Calculated properties

compound & space group & system & method & remark & result & experimental value \\
\hline
rhombohedral LaTaAs₂ & #166 & - & optB88-vdW & - & D(E) averaged from about 0.2 eV below to about 0.2 eV above EF 0.434 states/eV per atom; mean carrier speed at the Fermi energy 3.915 10⁵ m/s & - \\
cubic Li₃TaTe₄ & #215 & - & r2SCAN+rVV10 & - & bulk modulus B 9 GPa & - \\
rhombohedral Ni₃C(10-14)/fcc Cu(111) interface, fit 3 & - & - & r2SCAN+rVV10 & - & ideal work of separation (W_sep) 3.44 J m⁻²; minimum interfacial distance 2.22 Å; contact potential difference -0.556 eV & - \\
Ba4PtAg & C2/c & - & r2SCAN+rVV10 & - & asymmetry parameter η of the Ag EFG tensor 0.30 & - \\
Zr3Ti3Sn2Si & P-62m & - & HSE12s & - & D(E) averaged from about 0.4 eV below to about 0.4 eV above EF 0.440 states/eV per atom & - \\
hexagonal CaZrNi₂As₂ & #194 & - & r2SCAN & - & RMS Fermi speed 0.45 ×10⁶ m/s; logarithmic average phonon frequency ω_log 13 meV; Allen–Dynes root-mean-square phonon frequency ω2 15 meV; Eliashberg function moment 2∫ω α²F(ω) dω 91 meV²; median phonon energy weighted by α²F(ω)/ω 12 meV; phonon cutoff energy 38 meV & - \\
orthorhombic La₃PtSi₃ & #44 & - & r2SCAN+rVV10 & - & bulk modulus B 77 GPa & - \\
orthorhombic KHo₂CuSe₄ & #63 & - & r2SCAN+rVV10 & - & rms atomic displacement of potassium per Cartesian direction at 298 K 0.132 Å; rms atomic displacement of holmium per Cartesian direction at 298 K 0.090 Å; rms atomic displacement of copper per Cartesian direction at 298 K 0.117 Å; rms atomic displacement of selenium per Cartesian direction at 298 K 0.096 Å & - \\
trigonal Hf₄VS₆Se₄ & #156 & - & r2SCAN+D3(BJ)-ATM & - & net magnetization 0.1 μB/atom & - \\
β-HfMo₂O₈ & #15 & Oᵢ center & r2SCAN with HSE06 band edges & - & no-phonon line energy for electron trapping by the defect in charge state +2 2.43 eV; Franck-Condon shift dFC for capture of an electron by a center of charge +2 1.20 eV; avg. phonon energy (e⁻ capture at q = +2) 43 meV; peak emission energy Eem for electron capture at charge +2 (if radiative) 1.23 eV; FWHM at 300 K of the luminescence from electron capture by a centre of charge +2 0.65 eV & - \\
SbAsSe3 & Pnma & As and Sb on each other's sites, charge: 0 & r2SCAN+rVV10 & - & formation energy of a close antisite pair 0.17 eV & - \\
InN & F-43m & at 2.5 GPa & LDA & - & volume per atom 15 A^3/atom & InN (P63mc) at ambient pressure: volume 15.39 Å³/atom (diffraction) \\
tetragonal Rb₄CuCd₃F₁₂ & #139 & - & r2SCAN+U & - & electron occupation of the 2p subshell per fluorine atom 5.8; occupied F 2p band center relative to the valence band maximum -2.88 eV & - \\
tetragonal ordered Ta₁.₅Nb₀.₅Re & #123 & - & r2SCAN & - & lowest optical-branch frequency at the BZ center (negative for an imaginary mode) 87.66 cm⁻¹ & - \\
trigonal NaCaUCl₆ & #163 & - & r2SCAN+U & - & E above hull 43 meV per atom; calculated density 3.24 g/cm³ & - \\
tetragonal AgBS₂ & #122 & - & r2SCAN & signs depend on the cell's orientation & frequency-doubling coefficient d14 16.1 pm/V & - \\
P4mm PbTiO3(210) on P63/mmc SrAgP(10-10) & - & - & r2SCAN+rVV10 with HSE06 band edges & - & band offset VBM(PbTiO₃) − VBM(SrAgP) -2.55 eV; band offset CBM(PbTiO₃) − CBM(SrAgP) -0.63 eV & - \\
orthorhombic Th₂NiB₁₀ & #55 & - & r2SCAN & - & elastic constant C44 138 GPa; elastic constant C55 141 GPa; elastic constant C66 211 GPa & - \\
monoclinic Ba₂Y₂Zn₈O₁₃ & #8 & - & r2SCAN & - & calculated density 5.53 g/cm³ & - \\
Li2TeO3 & C2/c & - & r2SCAN+D4 & - & net magnetization 0.0 μB/atom & - \\
WAs2 & C2/m & +2.4% biaxial strain in the (010) plane, other dimensions held & PET-OMat-S (machine-learned potential) & - & lowest optical-branch frequency at the BZ center (negative for an imaginary mode) 117.1 cm⁻¹ & - \\
triclinic CsTlGeS₃ & #2 & - & r2SCAN+rVV10 & - & hole effective mass mh* at 9° from [100] 0.84 m₀; m* of holes at 10° from the normal to (001) 2.0 m₀; hole effective mass at 8° from the normal to the ac plane 2.3 m₀ & - \\
orthorhombic DyFeB₄ & #55 & - & r2SCAN & - & ρλ product along the least favorable axis 46.1 ×10⁻¹⁶ Ω m² & - \\
BaWN3 & P1 & - & r2SCAN & - & average Bader volume per Ba atom 27.1 Å3; average Bader volume per W atom 13.2 Å3; average Bader volume per N atom 18.5 Å3 & - \\